DFT results

Formula, Symmetry, Case, experiment, Functional, Remark, Result
orthorhombic HoCrO3, -, -, "band gap 3.29 eV (powder, UV-Vis diffuse reflectance)", DFT-HSE06, 4f levels left out, theoretical bandgap 4.4 eV
Nb2O5, P21/m, -, -, r2SCAN+rVV10, -, elastic stiffness C44 34.1 GPa; elastic stiffness C55 40.3 GPa; elastic stiffness C66 57.6 GPa; elastic stiffness C15 24.0 GPa; elastic stiffness C25 -8.5 GPa; elastic stiffness C35 -19.0 GPa
Ti2WSn, "P4/mmm, no. 123", -, -, DFT-r2SCAN, -, electronic density of states N(EF) with SO coupling 0.36 per eV per atom
Ba2Be2O(BO3)2, "P-6c2, no. 188", -, -, DFT-r2SCAN, -, "hole effective mass in the ab plane 13 mₑ; c-axis hole mass mh,c 26 mₑ"
C16H20F12O4, "P-1, no. 2", -, -, r2SCAN+rVV10, -, atomic volume 9 Å³ per atom
Ti2TaZn3, "P4/mmm, no. 123", -, -, DFT-r2SCAN, "metallic, and in good metals electrons carry most of the heat", "ratio of bulk to shear moduli (K/G) 1.78; longitudinal sound velocity 5.25 km s⁻¹; transverse sound velocity 2.98 km s⁻¹; average acoustic velocity 3.31 km s⁻¹; Debye temperature 395 K; κph,min 1.0 W/(m·K)"
Y16Mo15O44(AsO4), "P-1, no. 2", (121) surface plane, -, r2SCAN+U, -, surface energy γ 1.5 J m⁻²
RbTi2(PO4)3, R-3c, -, "bulk modulus 104 GPa (R-3c, single crystal, high-pressure single-crystal XRD)", optB86b-vdW, -, incompressibility 118 GPa
BaMgPd2, R-3m, -, -, DFT-r2SCAN, -, mean Bader atomic volume of barium 29.6 Å³; mean Bader atomic volume of magnesium 8.5 Å³; mean Bader atomic volume of palladium 31.3 Å³
AlSiSe3, "P-31m, no. 162", nitrogen at the selenium position (NSe), -, r2SCAN+rVV10 with HSE06 band edges, -, (0/+) CTL above the VBM 0.57 eV; (0/+) CTL below the CBM 1.94 eV; (−/0) CTL above the VBM 0.78 eV; (−/0) CTL below the CBM 1.73 eV
SnTe2, "P63mc, no. 186", -, -, r2SCAN+rVV10, -, Sn 5s contribution to N(EF) in states per eV per Sn atom 0.066; Sn 5p contribution to N(EF) in states per eV per Sn atom 0.032; Te 5s contribution to N(EF) in states per eV per Te atom 0.009; Te 5p contribution to N(EF) in states per eV per Te atom 0.37
TiMo2Sn, Ama2, -, -, DFT-PBEsol, doubtful, electron-phonon coupling parameter 0.315; average distance an electron travels between collisions at 300 K 4.011 nm